GaCuTeSe (Cc) / r2SCAN+rVV10 and r2SCAN / maximum squared thickness-shear coupling factor 0.1 % / highest e_31,f under substrate clamping 0.09 C/m2 / energy-harvesting figure of merit FOM_max 0.1 GPa
Cu3Zn (Pm-3m) / r²SCAN / electronic density of states at the Fermi level N(E_F) 0.28 per eV per atom
MoGa3Zn2O8 (P4_322) / HSE06 / computed direct band gap 2.15 eV
Li8NbO6 (P-1) / r²SCAN / elastic modulus c11 196 GPa / elastic modulus c12 66.8 GPa / elastic modulus c13 54.6 GPa / elastic modulus c22 182 GPa / elastic modulus c23 65.7 GPa / elastic modulus c33 195 GPa
TbS2 (P4/nmm) / r²SCAN / 400–700 nm absorption cross section per volume of a sphere in water in the small-particle limit 30 μm²/μm³ / 700–1350 nm absorption cross section per volume of a sphere in water in the small-particle limit 2.8 μm²/μm³
NiAsO4·H2O (C2/c) / r2SCAN+U / mean atomic volume 10 Å³ per atom
ThCsBr5 (C2/c) / r2SCAN+rVV10 / Bader partial charge averaged over Cs sites 0.87 e / Bader partial charge averaged over Th sites 2.44 e / Bader partial charge averaged over Br sites -0.66 e
In2Hf (Cmmm) / r²SCAN / bare intraband plasma frequency ħω_p 3.93 eV / minimum Drude plasma frequency over polarization directions 3.20 eV / ħω of the lowest plasmon 13.11 eV / solar energy absorption of an opaque layer 41 % / daylight transmission at 10 nm thickness 16 % / hyperbolic window width 0.00 eV
MnRu (P4/mmm) / WC / computed band-gap energy 0.0 eV
Zn6Ni7Ge2 (Fd-3m) / r²SCAN / ε_2^inter(3 eV) 7.7 / ε_2^inter(5 eV) 9.0
praseodymium aluminate (R-3c) / BEEF-vdW / elastic stiffness constant C33 388 GPa / elastic stiffness constant C44 114 GPa / elastic stiffness constant C66 116 GPa
BaAsS3 (P21/c) / r2SCAN+rVV10 / VB1–VB2 splitting 0.00 eV
SnCuLa3S7 (P6_3), mobile electrons / r2SCAN with spin–orbit coupling / absolute Seebeck coefficient S(T = 300 K) at doping level N = 1e+18 cm⁻³ -597 μV K⁻¹ / absolute Seebeck coefficient S(T = 300 K) at doping level N = 1e+19 cm⁻³ -401 μV K⁻¹ / absolute Seebeck coefficient S(T = 300 K) at doping level N = 1e+20 cm⁻³ -216 μV K⁻¹ / absolute Seebeck coefficient S(T = 300 K) at doping level N = 1e+21 cm⁻³ -57 μV K⁻¹
YAG, migration of the N_O–v_O pair, garnet, 1+ charge state / CCSD(T) embedded in RPA+ (remark: this method missed its lab check) / activation energy for 3D migration 1.52 eV
C49 ZrSi2(010) grown on monoclinic SrNb2O6(010) / r2SCAN+rVV10 (remark: this method failed a lab check: work of separation) / work of separation per unit area 1.69 J m-2
I41/amd Sn(100) on I-42d ZnSnAs2(101), fit 2 / r2SCAN+rVV10 with HSE06 band edges (remark: this method failed a lab check: a barrier's change between two metals on one substrate) / electron barrier height 0.535 eV / hole barrier height 0.108 eV
GdAuSn (P63mc) / r²SCAN (remark: metallic, and in good metals electrons carry most of the heat) / Pugh's ratio B/G 1.82 / longitudinal sound velocity 3.65 km/s / shear-wave speed c_s 2.06 km/s / Debye-averaged speed of sound 2.29 km/s / Debye characteristic temperature 236 K / κ_ph,min 0.52 W m⁻¹ K⁻¹
Ga4As3P (P-43m), missing Ga atom (v_Ga) / r2SCAN with HSE06 band edges / PL band width W(300 K) for electron capture by the -2 state 0.24 eV
InGeS3 (C2/m) / r2SCAN+rVV10 / hole effective mass along the b axis 0.70 m_e / hole effective mass at 11° from the normal to the bc plane 1.4 m_e / hole mass 11° off the c-axis 3.8 m_e
NbTiN2 (P4/mmm), neutral missing N atom (v_N), Wyck. 1b, frac. coords. 0 0 0.5, N-rich environment / r²SCAN / E_form 1.7 eV
AgC2N3 (P3121) / r2SCAN+rVV10 / VB1–VB2 splitting 0.00 eV
La2OC2N4 (C2/c), migration of the O vacancy, ion charge: -2, path: the easiest / r2SCAN on a learned potential's paths / barrier height for migration 1.43 eV
SnSr2S4 (Ama2) / r²SCAN / mean atomic volume 27 Å³ per atom [lab value: volume 26.61 Å³/atom (diffraction)]
monolayer MoSe2 on TaN(100) / r2SCAN+rVV10 / height of the monolayer above the substrate surface 2.79 Å / work function Φ of the contact 3.14 eV / vacuum-level shift ΔE_vac upon sheet adsorption 1.17 eV